Within r2SCAN, paracostibite (CoSbS) is found to have a temperature derivative of the valence band maximum energy at 300 K without thermal expansion of 0.15 meV/K, a zero-point renormalization of the valence band maximum at fixed lattice parameters of 28 meV and a phonon-induced shift of the valence band top at T = 300 K in a fixed cell of 56 meV.
The (100) surface of Fe4Pt2Pd2Ni (C2/m) (5.4 Å film) was studied in PBEsol, where its work function φ equals 4.59 eV.
Within r2SCAN, post-spinel NaV2O4 is found to have a formation energy from the elements of -2.57 eV atom⁻¹.
tetragonal Zr2NiRuSb2 (zirconium nickel ruthenium antimonide) (I-42d) was studied in HSE06 + spin-orbit coupling, where its intrinsic thermopower at 600 K equals -54 uV/K and its intrinsic thermopower at 900 K equals -78 uV/K.
Within PBEsol, tetragonal Ti6CoPt intermetallic (I4/mmm) ((001) biaxial strain, ε_∥ = +2%, ε_⊥ = 0) is found to have an E_strained − E_unstrained of 12.47 meV atom⁻¹ and an avg. in-plane stress (+ = tension) of 6.291 GPa.
Within r2SCAN+rVV10, monoclinic Ba6Ge2NF (P2_1/c) is found to have an elastic constant C11 of 60.3 GPa, an elastic constant C12 of 26.8 GPa, an elastic constant C13 of 24.3 GPa, an elastic constant C22 of 52.4 GPa, an elastic constant C23 of 19.4 GPa and an elastic constant C33 of 63.2 GPa.
Within r2SCAN, rhombohedral YHfAs2 (yttrium hafnium arsenide) (R-3m) is found to have a calculated VBM–CBM gap of 0.00 eV.
hexagonal TaMoCo6 intermetallic (P-6m2) was studied in r2SCAN, where its bandgap calculated with spin–orbit coupling (SOC) equals 0.00 eV.
Zr3Zn (Pm-3n) was studied in r2SCAN, where its principal component of the electric field gradient at the zirconium site equals 13.3 ×10²¹ V/m², its quadrupole asymmetry parameter for zirconium equals 0.00, its magnitude of e²qQ/h at the Zr site equals 56.8 MHz, its highest zero-field quadrupole resonance frequency of the Zr nuclei equals 17.0 MHz and its principal component of the electric field gradient at the zinc site equals 0.00 ×10²¹ V/m².
orthorhombic La2Y6Mg intermetallic (Pnnm) was studied in r2SCAN, where its density of states at the Fermi energy equals 1.03 per eV per atom.
Within r2SCAN+rVV10, monoclinic C18H17N3O (P2_1/m) is found to have a formation energy relative to the convex hull of 167 meV atom⁻¹, an atomisation energy per atom of 5.10 eV atom⁻¹ and a mass per unit volume of 1.33 g/cc.
Within r2SCAN+rVV10, monoclinic LiSrBO3 (P2_1/c) is found to have a length of lattice vector a of 6.274 angstrom, a length of lattice vector b of 6.782 angstrom, a lattice parameter c of 7.410 angstrom and a lattice parameter β of 120.45 deg. Measurements on it find a = 6.476, b = 6.684 Å (diffraction, on the paper's own axes).
Within r2SCAN, the interface between amorphous Sn0.6Sr0.4O1.6 and 4H-SiC (remark: a learned potential made the glass) is found to have a dielectric film density of 5.198 g/cc and a gate dielectric optical permittivity ε_opt of 3.402.
A substitutional Sn impurity at the In site in cubic ordered In0.75Al0.25Sb (P-43m) was studied in HSE06, where its transition level ε(+/0) measured from the VBM equals 0.84 eV and its transition level ε(+/0) measured down from the CBM equals 0.00 eV.
Within r2SCAN, Ca3SbBO3 (P63/mmc) is found to have a first-order pressure coefficient of the electronic gap of 19.4 meV/GPa, a calculated band gap volume deformation potential of -1.27 eV, a calculated volume deformation potential of the minimum direct band gap of -1.01 eV and a bulk modulus B of 65.4 GPa.
Within r2SCAN shifted to the HSE06 gap, orthorhombic Cs2KF3 (cesium potassium fluoride) (Immm) is found to have an absorption threshold for vertical transitions at α = 1 μm⁻¹ of 7.72 eV, a calculated absorption onset relative to the band gap of 0.32 eV, an absorption threshold for vertical transitions at α = 10 μm⁻¹ of 8.44 eV, an α_direct at λ = 589 nm of 0.00 per μm and a theoretical maximum power conversion efficiency of a 0.5 μm thick solar cell from direct absorption of 0.0 %.